stannite Cu2CdSnSe4 (space group I-42m)
functional: DFT-r2SCAN
B0: 60 GPa

monoclinic Ag2PuCl6 (space group P21/c, No. 14)
functional: r²SCAN+rVV10
energy above hull (E_hull): 10 meV atom⁻¹
cohesive energy (E_coh): 3.48 eV atom⁻¹
density: 4.84 g cm⁻³
formation enthalpy with spin-orbit coupling: -1.493 eV atom⁻¹

tetragonal ZnGa8Al2 (space group P4/mmm, No. 123)
functional: DFT-r2SCAN
reflectance at 450 nm: 93 %
reflectance at 550 nm: 93 %
reflectance at 633 nm: 93 %
reflectance at 650 nm: 93 %

monoclinic ordered AuInSe1.5S0.5 (space group C2, No. 5)
functional: r²SCAN+rVV10
modulus of rigidity: 12.1 GPa
tensile modulus: 32.1 GPa
Poisson's ratio: 0.33
density: 7.16 g cm⁻³
B: 30.0 GPa
A^U: 2.9

orthorhombic Li3Y3ZrO8 (space group C222, No. 21)
functional: DFT-r2SCAN
average Bader charge of Li: 0.90 e
average Bader charge of Y: 2.20 e
average Bader charge of Zr: 2.64 e
average Bader charge of O: -1.49 e

monoclinic Fe3Ni7 (space group C2/m, No. 12), (110) facet, 13.4 Å thick layer
functional: DFT-r2SCAN
magnetic moment: 1.44 Bohr magnetons per atom

ferroelectric CDA, mobile holes (h⁺)
functional: r²SCAN+SOC
remark: The holes are so heavy that they may hop rather than move in bands, which the calculation assumes
Seebeck coefficient at 900 K and a carrier concentration of 1e+18 cm⁻³: 850 μV/K
Seebeck coefficient at 900 K and a carrier concentration of 1e+19 cm⁻³: 652 μV/K
Seebeck coefficient at 900 K and a carrier concentration of 1e+20 cm⁻³: 453 μV/K
Seebeck coefficient at 900 K and a carrier concentration of 1e+21 cm⁻³: 254 μV/K

Ti3O5 (space group P-1)
functional: r²SCAN+U
mean atomic volume: 10.9 Å3/atom
experimental value: Ti3O5 (Cmcm): volume 10.77 Å³/atom (diffraction)

trigonal LiTlReCl6 (space group P-31c, No. 163)
functional: r²SCAN+rVV10
me* (∥ ab): 8.0 m_0
me*[001]: 7.3 m_0

monoclinic Pd8Pt2Sb (space group C2/m, No. 12)
functional: DFT-r2SCAN
real part of the dielectric function at 633 nm: -14
imaginary permittivity ε″ at 633 nm: 20

tetragonal ZrNbGa (space group I4/mmm, No. 139), Cd replacing Ga (Cd_Ga), site fraction 1/10
functional: DFT-r2SCAN
near-Fermi-level density of states (DOS, window half-width ≈ 0.4 eV): 0.761 states/eV per atom

orthorhombic ordered W0.5Mo0.5O3 (space group Amm2, No. 38)
functional: DFT-r2SCAN
remark: signs depend on the cell's orientation
piezoelectric matrix element d15 (strain-charge form): -7.6 pC/N
piezoelectric matrix element d24 (strain-charge form): -10.9 pC/N
piezoelectric matrix element d31 (strain-charge form): 1.3 pC/N
piezoelectric matrix element d32 (strain-charge form): -1.5 pC/N
piezoelectric matrix element d33 (strain-charge form): -2.0 pC/N